composition, source, unit-cell volume [Å³]
"SrPt2Si2 (P4/nmm, 10 atoms per cell, single crystal, 293 K, single-crystal X-ray diffraction)", experimental, 182.4
"BaF2 (CaF2 type (C1), Fm-3m, Z = 4)", experimental, 236
"CeRh3B (anti-perovskite, Pm-3m, Z = 1, X-ray diffraction)", experimental, 73.47
"Li4Ce3Ge4 (Immm, 22 atoms per cell, 200 K, diffraction)", experimental, 454.5